[DFT (PBEsol)] Zr2MoAu (space group P4/mmm), +1.5% shear strain between [100] and [001] (remark: doubtful: differences from other cells or methods may come from unequal k-meshes, smearings or other settings; without LO-TO splitting): highest phonon wavenumber at q = 0 (without LO–TO splitting) = 229 cm-1
[DFT (r2SCAN)] orthorhombic LaBiAl2O6 (space group Imm2): max. EO coefficient r_ij = 35.8 pm/V, (n³r)_max = 394 pm/V, highest n³r normalized by the relative permittivity in the field direction = 6.56 pm/V
[DFT (r2SCAN)] NaMgBO3 (space group P63/mmc): volume = 10.2 Å³ per atom [expt.: NaMgBO3 (C2/c): volume 10.02 Å³/atom (295 K, diffraction)]
[r²SCAN+rVV10 with HSE06 band edges] CaH2 (100)/Ge (111) junction, lattice match 3: valence band step from Ge to CaH2 = -2.09 eV, conduction band step from Ge to CaH2 = 1.37 eV
[SCAN] rock-salt indium(III) nitride (space group Fm-3m): formation energy from the elements = 0.09 eV/atom [expt.: InN (P63mc): formation enthalpy -4.2 kcal/mol (298 K)]
[r²SCAN with spin–orbit coupling] tetragonal ErNiBC (space group P4/nmm) (remark: The undoped crystal's own electrons and holes change the coefficient by 10 μV/K or more up to 10²¹ per cm³ at 300 K, up to 10²¹ at 600 K and up to 10²¹ at 900 K, and the second set's often at heavier doping and lower temperature too. Those values, of which some even have their sign reversed, hang on the overlap, and on giving electrons and holes the same relaxation time. r2SCAN can close a real gap): σ_aa/τ at zero doping and T = 300 K = 260 ×10¹⁸ per Ω m s, σ_aa/τ at zero doping and T = 600 K = 250 ×10¹⁸ per Ω m s, σ_aa/τ at zero doping and T = 900 K = 250 ×10¹⁸ per Ω m s, c-axis electrical conductivity per relaxation time σ/τ of the undoped material at 300 K = 260 ×10¹⁸ per Ω m s, c-axis electrical conductivity per relaxation time σ/τ of the undoped material at 600 K = 250 ×10¹⁸ per Ω m s, c-axis electrical conductivity per relaxation time σ/τ of the undoped material at 900 K = 250 ×10¹⁸ per Ω m s
[r²SCAN+rVV10] monoclinic In3ThI7 (space group Cm): formation energy from the elements = -0.86 eV/atom
[DFT (r2SCAN)] hexagonal LaZnGa (space group P6_3mc): second-order elastic constant C11 = 131 GPa, second-order elastic constant C12 = 44.5 GPa, second-order elastic constant C13 = 43.9 GPa, second-order elastic constant C33 = 80.6 GPa, second-order elastic constant C44 = 57.2 GPa
[r²SCAN with spin–orbit coupling] η-TiNi3 (space group P63/mmc) (remark: The undoped crystal's own electrons and holes change the coefficient by 10 μV/K or more up to 10²¹ per cm³ at 300 K, up to 10²¹ at 600 K and up to 10²¹ at 900 K, and the second set's often at heavier doping and lower temperature too. Those values, of which some even have their sign reversed, hang on the overlap, and on giving electrons and holes the same relaxation time): Seebeck coefficient S of the undoped material at 300 K = -2 μV/K, Seebeck coefficient S of the undoped material at 600 K = 2 μV/K
[DFT (r2SCAN)] orthorhombic Ba3Pd4Sn4 (space group Immm): imaginary part of the interband dielectric function at 0.5 eV = 74, imaginary part of the interband dielectric function at 0.75 eV = 39, imaginary part of the interband dielectric function at 1 eV = 33, imaginary part of the interband dielectric function at 1.25 eV = 28, imaginary part of the interband dielectric function at 1.5 eV = 16, imaginary part of the interband dielectric function at 2 eV = 10
[DFT (PBEsol)] CsCl-type nickel monoaluminide, +1% uniaxial strain along [110]: DOS near E_F (about ±0.2 eV) = 0.418 states/eV per atom, ⟨v_F⟩ = 6.946 10⁵ m/s, E_strain = 0.940 meV/atom, uniaxial tensile stress (negative in compression) = 2.519 GPa
[MACE-MPA-0 (machine-learned potential)] tetragonal ScPd4ZnGa2 (space group P4/mmm) (remark: doubtful: it relaxed to a cell whose proportions differ from the given one's by over 8%): formation energy from the elements = -0.71 eV/atom